Experimental results

## HgI2 (P42/nmc, 6 atoms per cell, diffraction)
Lab-measured results
conventional cell volume: 236.8 Å³

## La2NiGa10 (Ce2NiGa10 type, I4/mmm, 26 atoms per cell)
Lab-measured results
conventional cell volume: 486.5 Å³

## TbNi9In2 (YNi9In2 type, P4/mbm, Z = 2)
Lab-measured results
conventional cell volume: 325.1 Å³

## Ho12InPt7 (I4/mcm, Z = 4, diffraction)
Lab-measured results
conventional cell volume: 1869 Å³

## Al2Cu (θ' (tetragonal), I4/mmm, Z = 2, semicoherent precipitate in Al-Cu alloy)
Lab-measured results
conventional cell volume: 95.13 Å³

## AgC2O2N4H (P21/c, 40 atoms per cell, 296 K, diffraction)
Lab-measured results
conventional cell volume: 470.2 Å³

## MgO (NaCl type, Fm-3m, 8 atoms per cell, 298 K, fine powder, X-ray diffraction)
Lab-measured results
conventional cell volume: 74.71 Å³

## Na2S (Fm-3m, 12 atoms per cell)
Lab-measured results
conventional cell volume: 279.4 Å³

## Zr (α, hcp, P63/mmc, 2 atoms per cell, 298 K)
Lab-measured results
conventional cell volume: 46.54 Å³

## AuI (tetragonal, P42/ncm, Z = 4, powder)
Lab-measured results
conventional cell volume: 259.8 Å³

## PrOs2 (MgZn2 type (C14), P63/mmc, 12 atoms per cell)
Lab-measured results
conventional cell volume: 222.3 Å³

## AlPO4 (P3221, 18 atoms per cell, 298 K, diffraction)
Lab-measured results
conventional cell volume: 231.8 Å³

## LaCrS3 (Pnma, Z = 4)
Lab-measured results
conventional cell volume: 404.2 Å³

## ErInCu2 (Fm-3m, 16 atoms per cell, diffraction)
Lab-measured results
conventional cell volume: 281.3 Å³

## CuPd (β, cP2, Pm-3m, Z = 1)
Lab-measured results
conventional cell volume: 25.93 Å³

## Tm6ReO12 (R-3, hexagonal axes, 57 atoms per cell, diffraction)
Lab-measured results
conventional cell volume: 749.6 Å³